Computed values

## TiTcRuSb (No. 129), element: Sb
a learned potential, harmonic, at constant volume, on a structure that the potential relaxed and DFT didn't results
harmonic phonon heat capacity at 298 K calculated with a machine-learned potential: 92.0 J/(mol K)

## K2CdI2F2 (I4/mmm)
self-consistent phonons (a learned potential corrected by PBEsol, on DFT's structure as the potential relaxed it when warm) results
lowest dynamically stable temperature from SCPH with a PBEsol-corrected potential: 160 K
lowest static phonon frequency among modes that double the unit cell at 300 K from SCPH using a potential corrected to PBEsol: 13 cm⁻¹
lowest static ω_opt(Γ) (SCPH, 300 K, PBEsol-corrected potential): 36 cm⁻¹
lowest static phonon frequency in the supercell at 300 K from SCPH with a PBEsol-corrected machine-learning potential: 9 cm⁻¹
phonon entropy S_ph (300 K, SCPH, PBEsol-corrected machine-learning force field): 306.6 J/(mol K)
vibrational Helmholtz free energy F_vib at T = 300 K from SCPH calculations with a PBEsol-corrected interatomic potential: -58.1 meV atom⁻¹

## TlSmS₂ (No. 166)
PBEsol, harmonic results
S_vib (298 K, PBEsol): 164.8 J/(mol K)
lowest phonon frequency at cell-doubling q-points (PBEsol, negative if imaginary): 32 cm⁻¹
highest Γ-point phonon frequency without LO-TO splitting (PBEsol): 259 cm⁻¹
⟨ω_ph⟩ from PBEsol: 139 cm⁻¹
ZPE (PBEsol): 25.8 meV atom⁻¹
top-to-bottom frequency ratio of the lowest-lying gap in the PBEsol phonon spectrum (1 when there is no gap): 1.21

## SrTc₂N₂ (No. 164), element: Tc
a learned potential, harmonic, on a structure that the potential relaxed and DFT didn't results
MLIP ratio of the top to the bottom of the first phonon gap (1 if gapless): 1.86
vibrational zero-point energy calculated with a machine learning force field: 60.0 meV atom⁻¹
vibrational entropy at 298 K by a learned potential: 105.5 J/(mol K)
technetium phonon band centre from a machine-learned interatomic potential: 199 cm⁻¹
√⟨u²⟩ per Cartesian direction for Tc at T = 298 K (machine-learned force field): 0.054 Å

## La₂Ni₃CuP₄ (No. 115)
a learned potential, quasi-harmonic to first order, at constant pressure, on a structure that the potential relaxed and DFT didn't results
molar heat capacity C_p at 300 K using a machine-learning force field: 234 J/(mol K)

## Ni₂SnAs (No. 187), element: Sn
PBEsol, harmonic results
top-to-bottom frequency ratio of the lowest-lying gap in the PBEsol phonon spectrum (1 when there is no gap): 1.16
ZPE (PBEsol): 30.4 meV atom⁻¹
S_vib (298 K, PBEsol): 135.2 J/(mol K)
constant-volume heat capacity at 298 K (PBEsol, harmonic approximation): 94.0 J/(mol K)
phonon band centre of the Sn sublattice (DFT-PBEsol): 136 cm⁻¹
one-dimensional root mean square displacement of tin atoms at 298 K (PBEsol): 0.082 Å

## C40 VSi₂
DFT-PBEsol results
lowest Γ-point phonon frequency excluding acoustic modes (imaginary reported as negative): 156.4 cm⁻¹
mean linear thermal expansivity at 300 K: 7.656 ppm/K
Grüneisen parameter at 300 K: 1.530
constant-pressure heat capacity (Cp) at 300 K: 63.90 J/(mol K)
entropy at 298.15 K: 55.83 J/(mol K)
lab value: linear thermal expansion coefficient = 11.2 10⁻⁶/K (C40), heat capacity = 63.45 J/(mol K) (298.15 K), standard entropy = 14 cal/(mol K) (298 K)

## Pb₂AlTaO₆ (No. 225)
PBEsol, harmonic, at constant volume results
constant-volume heat capacity at 298 K (PBEsol, harmonic approximation): 201 J/(mol K)

## CoAl₃ (No. 123)
DFT-PBEsol results
lowest Γ-point phonon frequency excluding acoustic modes (imaginary reported as negative): 99.34 cm⁻¹
mean linear thermal expansivity at 300 K: 14.26 ppm/K
Grüneisen parameter at 300 K: 1.771
constant-pressure heat capacity (Cp) at 300 K: 91.84 J/(mol K)
entropy at 298.15 K: 99.24 J/(mol K)

## ScInGaN₃ (No. 156)
DFT-PBEsol results
constant-pressure heat capacity (Cp) at 300 K: 123.30 J/(mol K)
entropy at 298.15 K: 122.70 J/(mol K)
direction-averaged n(0): 3.077

## GeP (No. 123)
a learned potential, harmonic, on a structure that the potential relaxed and DFT didn't results
MLIP ratio of the top to the bottom of the first phonon gap (1 if gapless): 1.44
vibrational zero-point energy calculated with a machine learning force field: 37.5 meV atom⁻¹
vibrational entropy at 298 K by a learned potential: 59.8 J/(mol K)
lab value: GeP (C2/m): standard entropy = 15 cal/(mol K) (298.15 K)

## γ-MgAgSb
DFT-PBEsol results
mean linear thermal expansivity at 300 K: 16.17 ppm/K
Grüneisen parameter at 300 K: 1.844
constant-pressure heat capacity (Cp) at 300 K: 74.31 J/(mol K)
entropy at 298.15 K: 118.14 J/(mol K)
lab value: linear thermal expansion coefficient = 21 10⁻⁶/K (300 to 693 K, high-temperature powder X-ray diffraction)